* Ni₅Sb (C2/m): PBEsol magnetic moment 0.00 μB per atom
* RbBiFe2O5 (Pbcn): r2SCAN+rVV10 density 5.92 g/cm³, energy above competing phases -8 meV/atom, cohesive energy 4.73 eV/atom
* H₃BOF₄ (Cc): PBE volume 12.9 Å³ per atom; vs measured: H3BOF4 (P-1): volume = 9.84 Å³/atom (diffraction)
* K₂MoS₂ (R-3): r2SCAN density 3.16 g/cm³, cohesive energy 3.50 eV/atom
* BaRhPd (Imma): r2SCAN (remark: the magnetic order is undecided) magnetic moment 0.12 μB per atom
* SrMgSi (P-6m2): PBEsol lowest optical phonon at the zone centre (negative if imaginary) 95.23 cm⁻¹
* K₃(PF₆)₂I (R-3c): r2SCAN+rVV10 density 3.00 g/cm³, energy above competing phases 21 meV/atom, cohesive energy 4.11 eV/atom
* SrPd₂Ga₂ (I4/mmm): PBEsol density 7.46 g/cm³, states at Fermi level 0.59 per eV per atom
* Sb₂SiO₅ (Cmc2₁): r2SCAN formation energy -1.95 eV per atom
* LaBC₅ (Pm): r2SCAN magnetic moment 0.00 μB per atom
* InGa₂N₃ (I-4m2): PBE volume 13.1 Å³ per atom
* AlAg (P4/nmm): PET-OMAD-S (machine-learned potential) volume 16.2 Å³ per atom; vs measured: AlAg (R-3m): volume = 17.18 Å³/atom (diffraction)